Calculations on TiGeNbTe₄ in Cm with r2SCAN+rVV10 yield a total magnetic moment per atom of 0.0 μB per atom. With r2SCAN+rVV10 shifted to the HSE06 gap, we obtain for P₃BrCl₁₄ in I4/m an E_onset (direct absorption, α = 1/μm) of 2.94 eV, a calculated onset energy in excess of the band gap E_g of 0.10 eV, an E_onset (direct absorption, α = 10/μm) of 2.99 eV, an optical absorption coefficient for vertical transitions at a wavelength of 589 nm of 0.00 per μm and an ideal solar cell efficiency η (thickness L = 0.5 μm, direct absorption) of 4.8 %. With DFT (r2SCAN), we obtain for the (100) PdHg₇Rb₁₆F₃₂ surface in P4/mmm a surface energy of 0.2 J m⁻². With r2SCAN with HSE06 band edges, we obtain for Ta on Li's site in LiTa3O8 in C2/c (remark: further charges may be stable) a full width at half maximum of the emission band at 300 K for hole capture at charge +3 of 0.58 eV. With DFT (r2SCAN), we obtain for RbTaAs₂O₈ in C2/m a splitting of the top two valence bands of 0.03 eV. With r2SCAN + spin-orbit coupling, we obtain for conduction-band electrons in pyrochlore yttrium digermanate a thermoelectric power at 900 K and a carrier density of 1e+18 cm⁻³ of -500 μV/K, a thermoelectric power at 900 K and a carrier density of 1e+19 cm⁻³ of -304 μV/K and a thermoelectric power at 900 K and a carrier density of 1e+20 cm⁻³ of -130 μV/K. Calculations on PdTl₂Br₃Cl in Amm2 with r2SCAN+rVV10 shifted to the HSE06 gap yield a calculated onset energy in excess of the band gap E_g of 1.67 eV, an E_onset (direct absorption, α = 10/μm) of 3.67 eV, an optical absorption coefficient for vertical transitions at a wavelength of 589 nm of 0.00 per μm and an ideal solar cell efficiency η (thickness L = 0.5 μm, direct absorption) of 4.1 %. With r2SCAN+U, we obtain for ThCoF₆ in R3̄ a distance to the convex hull of 98 meV atom⁻¹, a calculated density of 5.25 g/cm³ and a formation energy per atom including spin-orbit coupling of -3.574 eV atom⁻¹. Calculations on Na₉O₂Br₃ in P3̄m1 with hybrid DFT (HSE06) yield a calculated bandgap of 1.0 eV. With hybrid DFT (HSE06), we obtain for Pr on Na's site in Na3As in P63/mmc (site 4f at 1/3 2/3 0.58) (remark: further charges may be stable; 4f levels left out) an E(2+/+) - E_VBM of 0.70 eV, an E_CBM - E(2+/+) of 0.04 eV, an E(+/0) - E_VBM of 0.74 eV and an E_CBM - E(+/0) of 0.00 eV. With DFT (r2SCAN), we obtain for Sr2SnPbH12 in R-3 an average volume per atom of 12 Å^3/atom. In the lab, Lu2O3 (Ia-3) shows a band gap of 5.79 eV (optical spectra). With DFT (r2SCAN), we obtain for hexagonal lutetium sesquioxide a calculated bandgap of 4.5 eV. With HSE06 + spin-orbit coupling, we obtain for mobile holes (h⁺) in NbGaBaO₅ in C2/c a maximum power factor divided by relaxation time at 300 K of 12 ×10¹⁰ W/(m K² s), a maximum power factor divided by relaxation time at 600 K of 19 ×10¹⁰ W/(m K² s) and a maximum power factor divided by relaxation time at 900 K of 23 ×10¹⁰ W/(m K² s). Calculations on a sheet of Ni3GeTe2 in P63/mmc (1 layer) with DFT (LDA) yield a cleavage energy E_cl of 0.4 J m⁻². Calculations on magnesium disulfate in P1̄ with DFT (r2SCAN) yield a bulk modulus B_0 of 37 GPa. Calculations on AcNaN₂H₂ in C2/m with PBE0 yield an average volume per atom of 14 Å^3/atom.